DFT results

Formula  Symmetry  Case  observed  Functional  Remark  Result
α-Ta5Si3  I4/mcm  -  -  r2SCAN+rVV10  -  G 127 GPa; tensile modulus 322 GPa
Sr<sub>2</sub>FePtO<sub>6</sub>  P2<sub>1</sub>/c  -  -  r2SCAN+U  -  μ_Fe 3.93 μB; μ_Pt 0.43 μB
Ca4AsSe2Cl  I4/mmm  -  -  PET-MAD-S 1.6 (machine-learned potential)  -  elastic tensor component C<sub>44</sub> 25.52 GPa; ν<sub>VRH</sub> 0.213; polycrystalline longitudinal elastic wave velocity v<sub>l</sub> 5.008 km/s; v<sub>t</sub> (polycrystal) 3.023 km/s; Debye temperature from elastic constants 335.1 K
Tb<sub>3</sub>CuSiSe<sub>7</sub>  P6<sub>3</sub>  substitutional aluminum impurity at the silicon site, growth conditions most conducive to defect formation  -  r2SCAN with HSE06 band edges  -  formation energy in the 0 charge state with the Fermi level at the valence band maximum 1.00 eV; formation energy in the -1 charge state with the Fermi level at the valence band maximum 1.04 eV
ordered CoIn<sub>0.5</sub>Ga<sub>0.5</sub>  P4/mmm  -  -  DFT-r2SCAN  -  reflectance at 450 nm 44 %; reflectance at 550 nm 45 %; reflectance at 633 nm 49 %; reflectance at 650 nm 51 %
SmYO<sub>2</sub>Br<sub>2</sub>  Imma  biaxial ε<sub>∥</sub> = +1%, (001) plane  -  rVV10  -  computed E<sub>g</sub> 0.00 eV
Ag<sub>2</sub>CdSnSe<sub>3</sub>S  Cm  -  -  r2SCAN+rVV10  -  closest Sn–S contact distance 2.43 Å; closest Ag–S contact distance 2.49 Å; closest Sn–Se contact distance 2.55 Å; closest Cd–S contact distance 2.56 Å
FrCuCmS3  Cmcm  -  -  r2SCAN+rVV10  -  DOS at E<sub>F</sub> with SOC 0.51 per eV per atom
NaSb<sub>3</sub>F<sub>10</sub>  P6<sub>3</sub>  -  density = 4.23 g/cm³ (measured density)  DFT-r2SCAN  -  G 11.9 GPa; tensile modulus 30.4 GPa; Poisson's ratio 0.27; ρ<sub>calc</sub> 4.29 g/cm³; bulk modulus −V(∂P/∂V) 19.6 GPa; universal anisotropy index (5G_V/G<sub>R</sub> + K<sub>V</sub>/K<sub>R</sub> − 6) 0.82
CaAu4Sb2  R-3m  -  -  DFT-HSE06  doubtful: it includes the strain energy of another functional's geometry  E<sub>f</sub> -0.33 eV/atom
YFe<sub>4</sub>Si<sub>2</sub>  Pnnm  neutral vacant silicon site, silicon-rich environment  -  DFT-r2SCAN  -  formation energy before geometry optimization 3.36 eV; change in net magnetisation 0.9 μB
Mg<sub>2</sub>Sc<sub>2</sub>Te<sub>5</sub>  Cm  -  -  DFT-r2SCAN  -  E<sub>f</sub> -1.24 eV/atom
ordered ZnSn<sub>0.5</sub>Si<sub>0.5</sub>As<sub>2</sub>  I-4  -  -  HSE06+SOC  -  intrinsic electrical conductivity in the a direction divided by the relaxation time at 900 K 0.0014 ×10¹⁸ per Ω m s; c-axis electrical conductivity per relaxation time σ/τ of the undoped material at 900 K 0.0011 ×10¹⁸ per Ω m s
(100)-oriented orthorhombic Sb<sub>2</sub>Se<sub>3</sub> surface  -  -  surface ionisation energy = 5.13 eV (orthorhombic, Pbnm setting, (100) face, XPS valence band edge and secondary electron cut-off)  r2SCAN+rVV10  -  surface ionization potential (IP) 5.33 eV
Cs<sub>3</sub>Re<sub>2</sub>SF<sub>10</sub>  I4/mmm  -  -  DFT-r2SCAN  -  S quadrupolar coupling constant C<sub>Q</sub> (absolute value) 6.73 MHz; highest zero-field quadrupole resonance frequency of the S nuclei 3.37 MHz
NaHg<sub>2</sub>AlF<sub>8</sub>  C2/m  -  -  r2SCAN shifted to the HSE06 gap  -  principal refractive index at 589 nm (23° from a) 1.54; n<sub>b</sub>(589 nm) 1.54; principal index of refraction at λ = 589 nm with vibration direction 26° from c 1.59